Computed values

Within SevenNet-0 (machine-learned potential), Rh2TaB4 [Immm] (lattice parameters set to TaCo2B4 values) is found to have an incompressibility of 470 GPa. Within r²SCAN, FeTaB3 [Cmcm] is found to have an incompressibility of 269 GPa. RbPCl3F [P1] was studied in r²SCAN, where its incompressibility equals 9 GPa. Ba8As5S [I-4] was studied in r2SCAN+rVV10, where its incompressibility equals 35 GPa. Within rigid-ion Morse (force field), TiGe2SiO8 [Cmmm] is found to have an incompressibility of 270 GPa. Within PET-OMat-S (machine-learned potential), Nb4Ti [C2/m] is found to have an incompressibility of 153 GPa. Within r2SCAN+rVV10, C2H3InO5 [I-42d] is found to have an incompressibility of 39 GPa. Within r²SCAN, HfSi2O6 [C2/c] is found to have an incompressibility of 106 GPa. Within r2SCAN+rVV10, SrSe3 [Pc] is found to have an incompressibility of 34 GPa. Within r²SCAN, NiErGe2 [Cmcm] is found to have an incompressibility of 113 GPa. Sn3InRh2Ca2 [Cm] was studied in r²SCAN, where its incompressibility equals 76 GPa. HgS (mercury(II) sulfide) [I-43m] was studied in r2SCAN+rVV10, where its incompressibility equals 47 GPa. When HgS (P3221) is measured, the bulk modulus is 19.4 GPa (powder, high-pressure X-ray diffraction to 20 GPa). Within GGA-PBEsol, Er (elemental erbium) [P63/mmc] is found to have an incompressibility of 46 GPa. Experimentally, it has a bulk modulus of 45 GPa (298 K). Within r²SCAN, Hf2Mn3Ni [R-3m] is found to have an incompressibility of 113 GPa. Within r²SCAN, RuY6S4 [Cmcm] is found to have an incompressibility of 84 GPa. CuIr3Hf2Si4 [P-4m2] was studied in r²SCAN, where its incompressibility equals 204 GPa. Within r²SCAN, Fe7Ni3 [C2/m] is found to have an incompressibility of 186 GPa. TaBaP2 [R-3m] was studied in GGA-PBEsol, where its incompressibility equals 93 GPa. Zn2NiF6 [C2/m] was studied in r2SCAN+U, where its incompressibility equals 84 GPa. Within r²SCAN, Ba3In2P4O16 [P21/c] is found to have an incompressibility of 58 GPa. In2ZnSr2 [C2/m] was studied in r²SCAN, where its incompressibility equals 35 GPa. Pt3NaB [P6/mmm] was studied in r²SCAN, where its incompressibility equals 173 GPa. Within r2SCAN+rVV10, SnGaBa2P [P21/m] is found to have an incompressibility of 33 GPa. Within r2SCAN+rVV10, Al2Ni2Se5 [P-3m1] is found to have an incompressibility of 44 GPa. Co2SeO3F2 [Pnma] was studied in r2SCAN+U, where its incompressibility equals 81 GPa. Within r2SCAN+U, Ca2CoTaO6 [P21/c] is found to have an incompressibility of 195 GPa. cubic pyrochlore calcium pyroniobate was studied in r²SCAN, where its incompressibility equals 155 GPa. Within r²SCAN, Ga2CoSc5 [Pbam] is found to have an incompressibility of 78 GPa. InGaPBi [P2221] was studied in PET-OMAD-S (machine-learned potential), where its incompressibility equals 50 GPa. spinel V2FeO4 was studied in AM05, where its incompressibility equals 180 GPa. Al2GaPAs2 [P3m1] was studied in GGA-PBEsol, where its incompressibility equals 76 GPa. Within r²SCAN, Mo2Nb6Ta [C2/m] is found to have an incompressibility of 195 GPa.